r²SCAN gives ZnMnScS4 in Imma (temperature: 600 K) an upper cut-off frequency enclosing 50% of the integrated spectral thermal conductivity κ(ω) for 100 nm grains of 61 cm⁻¹ and an upper cut-off frequency enclosing 90% of the integrated spectral thermal conductivity κ(ω) for 100 nm grains of 159 cm⁻¹.
r²SCAN gives Na2SnTeO6 in P21/c (temperature: 300 K) a median MFP of heat-carrying phonons of 25 nm, a median vg of heat-carrying phonons of 3.5 km s⁻¹ and a median lifetime of the phonons responsible for heat conduction of 7.1 ps.
PBEsol ΔSCF, scaled to measurement gives BaSrYAlO5 in Ima2 an estimated lowest 4f→5d absorption energy of Ce³⁺ of 2.80 eV.
r²SCAN gives La2Rh2Ag in Immm a free-carrier plasma energy without interband screening of 3.69 eV, a minimum unscreened plasma energy over polarizations of 3.32 eV, an energy of the lowest plasmon mode of 10.57 eV, a solar-weighted absorptance of an optically thick sample of 47 %, a visible transmittance T_vis at a film thickness of 10 nm of 26 % and a hyperbolic window width of 0.00 eV.